We ran r2SCAN+rVV10 on rhombohedral Tl2YInI6 in R3, No. 146 and found that its average volume per atom is 44.4 Å^3/atom.
When K2YO6I in Fm-3m is calculated with BLYP, the average volume per atom is 14.8 Å^3/atom.
When monoclinic Na4MgSi2Se6 in C2, No. 5 is calculated with r²SCAN, the average volume per atom is 23.6 Å^3/atom.
When rhombohedral RbPbCl3 in R-3, No. 148 ((11-20) in-plane biaxial strain of +0.8%) is calculated with HSE, the average volume per atom is 37.5 Å^3/atom.
We ran rSCAN on cubic MgScZn2 in Fm-3m, No. 225 and found that its average volume per atom is 17.4 Å^3/atom.
When orthorhombic YScHf2N4 in Imma, No. 74 is calculated with r²SCAN, the average volume per atom is 12.2 Å^3/atom.
We ran r²SCAN on monoclinic SrCaTi2F10 in C2, No. 5 and found that its average volume per atom is 15.7 Å^3/atom.
When tetragonal CsNaMnCl4Br2 in I-4m2, No. 119 is calculated with r²SCAN, the average volume per atom is 28.6 Å^3/atom.
We ran DFT-LDA on cubic TiFeCoGe in F-43m, No. 216 and found that its average volume per atom is 11.5 Å^3/atom.
We ran MS1 on Al4PAsSb2 in Pmm2 and found that its average volume per atom is 25.6 Å^3/atom.
When Ba4CaTe5 in R-3m (+1.5% biaxial strain in the (0001) plane) is calculated with PET-OMat-S (machine-learned potential), the average volume per atom is 42.7 Å^3/atom.
We ran HSE on tetragonal B2CS in I-42d, No. 122 and found that its average volume per atom is 8.7 Å^3/atom.
When cubic PaPb3 in Pm-3m, No. 221 is calculated with r²SCAN, the average volume per atom is 28.1 Å^3/atom.
We ran r²SCAN on tetragonal MgAu14Ga in P4/mmm, No. 123 and found that its average volume per atom is 17.4 Å^3/atom.
When trigonal AcGeBO5 in P3_121, No. 152 is calculated with r²SCAN, the average volume per atom is 12.8 Å^3/atom.
When AlB2-type ScB2 in P6/mmm, No. 191 ((0001) in-plane biaxial strain of -1.6%) is calculated with HSE, the average volume per atom is 9.7 Å^3/atom. Measurements on unstrained ScB2 (P6/mmm) find a volume of 10.08 Å³/atom (diffraction).